InAs (zincblende, F-43m, Z = 4, 300 K) | lab-measured | unit cell volume 222.4 Å³, or 27.79 Å³ per atom
CH2ON (P21/c, 40 atoms per cell, 293 K, diffraction) | lab-measured | unit cell volume 386.5 Å³, or 9.66 Å³ per atom
CoS2 (cattierite, Pa-3, 12 atoms per cell, natural mineral, minor Ni and Fe) | lab-measured | unit cell volume 168.2 Å³, or 14.02 Å³ per atom
Tl4PbTe3 (tetragonal, I4/mcm, 32 atoms per cell, X-ray diffraction) | lab-measured | unit cell volume 1020 Å³, or 31.89 Å³ per atom
C13H9NSe (P212121, Z = 4, 163 K, diffraction) | lab-measured | unit cell volume 1048 Å³, or 10.91 Å³ per atom
Mg(OH)2 (brucite type, P-3m1, Z = 1, 299 K) | lab-measured | unit cell volume 40.92 Å³, or 8.18 Å³ per atom
Th2Ga (I4/mcm, 12 atoms per cell, diffraction) | lab-measured | unit cell volume 333 Å³, or 27.75 Å³ per atom
CsLaZr6FeCl18 (P-31c, 54 atoms per cell, diffraction) | lab-measured | unit cell volume 1475 Å³, or 27.32 Å³ per atom
Ni3AgP3H2O12 (C2/c, Z = 4, 293 K, diffraction) | lab-measured | unit cell volume 850.6 Å³, or 10.13 Å³ per atom
Sm3Cu4Sn4 (Immm, Z = 2, powder diffraction) | lab-measured | unit cell volume 467.9 Å³, or 21.27 Å³ per atom
Cs3Ho2Cl9 (Cs3Tl2Cl9 type, R-3c, hexagonal axes, Z = 6, Guinier powder diffraction) | lab-measured | unit cell volume 2703 Å³, or 32.18 Å³ per atom
Nd2TeO6 (P212121, 36 atoms per cell, 293 K, diffraction) | lab-measured | unit cell volume 514 Å³, or 14.28 Å³ per atom
NaSbBe4O7 (swedenborgite, P63mc, 26 atoms per cell) | lab-measured | unit cell volume 231.1 Å³, or 8.89 Å³ per atom
CaTi4Cu3O12 (Im-3, Z = 2, diffraction) | lab-measured | unit cell volume 405.8 Å³, or 10.15 Å³ per atom
GeSe (Pnma, 8 atoms per cell, diffraction) | lab-measured | unit cell volume 180.5 Å³, or 22.57 Å³ per atom
InMg3 (hR16, R-3m, hexagonal axes, 48 atoms per cell, composition In21Mg79) | lab-measured | unit cell volume 1075 Å³, or 22.40 Å³ per atom